| Compound | Space group | Method | Remark | E_f [eV/atom] | observed |
|---|---|---|---|---|---|
| ordered In0.6Ga0.4N | Imm2, #44 | PET-MAD-S 1.6 (machine-learned potential) | - | -0.30 | - |
| Ta2W | C2/m, #12 | r2SCAN | - | -0.06 | - |
| YCu4P2 | R-3m, #166 | r2SCAN | - | -0.56 | - |
| NaCeIrH6 | F-43m, #216 | r2SCAN | - | -0.56 | - |
| Hg4SnSe5 | I4/mmm, #139 | PBEsol | - | -0.19 | - |
| TaCu3 | Fm-3m, #225 | PET-OMAD-S (machine-learned potential) | - | 0.08 | - |
| ZrTi2 | Cmcm | r2SCAN | - | 0.05 | - |
| Nd2CuSbO7 | Imma, #74 | r²SCAN+U | - | -2.41 | - |
| Zn8Sn | I4/mmm, #139 | MS1 | - | 0.08 | - |
| CaLa3Al8 | P3m1, #156 | LDA | doubtful: it includes the strain energy of another functional's geometry | -0.44 | - |
| Ni5Si | C2/m, #12 | RPA@PBEsol | doubtful: it includes the strain energy of another functional's geometry | -0.24 | - |
| L12 YPd3 | Pm-3m, #221 | PET-MAD (a learned potential that was trained on r²SCAN), at its own relaxed structure and not DFT's | - | -0.92 | formation enthalpy = -316 kJ/mol (by direct synthesis calorimetry) |